DFT results

Within SCAN+rVV10, Na2CuPS4 (I-4) (on the lattice of Ag2CuPS4) is found to have a calculated band gap of 2.79 eV. tetragonal strontium hydride iodide (#129) was studied in hybrid DFT (HSE06), where its calculated band gap equals 4.09 eV. Within HSE12, tetragonal Ge<sub>2</sub>MgPdPt (#119) is found to have a calculated band gap of 0.00 eV. Within an optimally tuned hybrid with spin-orbit coupling, monoclinic In<sub>5</sub>S<sub>8</sub>Tl (#8) is found to have a calculated band gap of 2.82 eV. Within DFT (r2SCAN), monoclinic Mo<sub>2</sub>O<sub>12</sub>P<sub>2</sub>Sr (#14) is found to have a calculated band gap of 3.00 eV. monoclinic Li<sub>2</sub>RbSeTeTl (#6) (4/4 superlattice) was studied in r2SCAN-L, where its calculated band gap equals 1.69 eV. Within DFT (LDA), ReIr8 (I4/mmm) is found to have a calculated band gap of 0.00 eV. Within hybrid DFT (HSE06), monoclinic Co<sub>3</sub>FeMnNi<sub>2</sub>Pd (#12) is found to have a calculated band gap of 0.00 eV. Within r2SCAN+rVV10, triclinic AlF<sub>3</sub>H<sub>2</sub>O<sub>2</sub>Pb (#2) is found to have a calculated band gap of 5.02 eV. The (001) facet of orthorhombic GeNbTa (#62) (4.2 Å thick film) was studied in r2SCAN+SOC, where its calculated band gap equals 0.00 eV. When BaS4SnZn (Fdd2) is measured, the band gap is 3.25 eV (orthorhombic). Within hybrid DFT (HSE06), orthorhombic BaS<sub>4</sub>SnZn (#43) is found to have a calculated band gap of 3.42 eV. triclinic AtCl<sub>2</sub>I (#2) was studied in optB88-vdW, where its calculated band gap equals 0.81 eV. monoclinic Au<sub>4</sub>FP<sub>2</sub>Y (#11) was studied in r2SCAN+rVV10, where its calculated band gap equals 0.00 eV. monoclinic FeNiPd<sub>2</sub> (#10) was studied in WC, where its calculated band gap equals 0.00 eV. Measurements on GaInP2 (phase not stated) find a band gap of 1.86 eV (lattice-matched to GaAs; varies with ordering). Within hybrid DFT (HSE06), CuAu-ordered GaInP<sub>2</sub> is found to have a calculated band gap of 1.75 eV. rhombohedral LaO<sub>14</sub>P<sub>2</sub>Sb<sub>3</sub> (#166) was studied in DD-RSH-CAM with spin-orbit coupling, where its calculated band gap equals 6.75 eV. C17H16ClN2O2P (P-1) was studied in hybrid DFT (HSE06), where its calculated band gap equals 3.66 eV. monoclinic Cl<sub>5</sub>PuTl (#15) was studied in hybrid DFT (HSE06), where its calculated band gap equals 2.20 eV. monoclinic F<sub>7</sub>PtY (#14) was studied in r2SCAN0, where its calculated band gap equals 6.00 eV. Within hybrid DFT (HSE06), Na2UMo2O10 (P212121) is found to have a calculated band gap of 4.24 eV. Hf3As2 (Pnma) was studied in DFT (r2SCAN), where its calculated band gap equals 0.00 eV. monoclinic Ga<sub>2</sub>SSe (#10) was studied in HSE06+D3, where its calculated band gap equals 2.16 eV. orthorhombic AgSbSn (#38) was studied in WC, where its calculated band gap equals 0.00 eV. ordered SrZnGe$_{0.5}$Si$_{0.5}$ (P$\bar{6}$m2) was studied in hybrid DFT (HSE06), where its calculated band gap equals 0.00 eV. NdIrGe2 (Immm) was studied in DFT (r2SCAN) (remark: 4f levels left out), where its calculated band gap equals 0.00 eV. Within DFT (LDA), FeNiSe (P-3m1) is found to have a calculated band gap of 0.00 eV. Within hybrid DFT (HSE06), Ti3Se3S (P63/m) is found to have a calculated band gap of 0.00 eV. In experiments on InNb3 (Pm-3n), the band gap is 0 eV (a metal, no gap). orthorhombic InNb<sub>3</sub> (#65) was studied in DFT (PBEsol), where its calculated band gap equals 0.00 eV. Within DD-r2SCANH+SOC, Hf2SnS2Se4 (P3m1) (-2% uniaxial strain along [11-20]) is found to have a calculated band gap of 0.93 eV. monoclinic Au<sub>3</sub>CoCu (#15) was studied in DFT (PBEsol) (remark: not the ground state), where its calculated band gap equals 0.00 eV. monoclinic Cl<sub>4</sub>MnNaRb (#11) was studied in hybrid DFT (HSE06), where its calculated band gap equals 5.25 eV. AgCaSbO4 (I-4) was studied in hybrid DFT (HSE06) (remark: doubtful: it relaxed to a cell whose proportions differ from the given one's by over 8%), where its calculated band gap equals 2.96 eV.